r2SCAN predicts that a (102) slab of In<sub>2</sub>CdGeAs<sub>4</sub> [I-42m, No. 121] has a surface ionization energy of 5.08 eV. r2SCAN gives a (10-11) slab of rhombohedral silver bismuth selenide [R-3m, No. 166] (terminated by a half layer of Bi, with Se beneath, from the bulk band edges) a surface ionization energy of 4.21 eV. HSE06 gives a (01-12) slab of 33R-silicon carbide [R3m, No. 160] (Si-terminated, with C (out of SiC) and Si beneath, from the bulk band edges) a surface ionization energy of 6.13 eV. Experimentally, SiC (phase not stated) has a surface ionisation energy of 6.46 eV (p-type; sum of electron affinity and band gap). HSE06 gives a (101) slab of SnIn<sub>2</sub>ZnP<sub>4</sub> [I-42m, No. 121] (terminated by a half layer of Zn, with P beneath, from the bulk band edges) a surface ionization energy of 5.53 eV. HSE06@PBE predicts that a (101) slab of Ge<sub>2</sub>Si [I4<sub>1</sub>/amd, No. 141] (H-terminated 11.6 Å slab) has a surface ionization energy of 4.74 eV. HSE06 predicts that a (210) slab of rock-salt lead sulfide (terminated by a half layer of PbS, with PbS beneath, from the bulk band edges) has a surface ionization energy of 4.43 eV. In the lab, PbS (Fm-3m) shows a surface ionisation energy of 5 eV (photoemission threshold). r2SCAN+rVV10 predicts that the (0001) surface of NaBeP [P63/mmc] has a surface ionization energy of 1.74 eV. r2SCAN+rVV10 predicts that a (01-12) slab of cadmium sulfide [R3m, No. 160] (terminated by a half layer of S, with Cd beneath, from the bulk band edges) has a surface ionization energy of 6.82 eV. In the lab, CdS (P63mc) shows a surface ionisation energy of 7.26 eV (photoemission).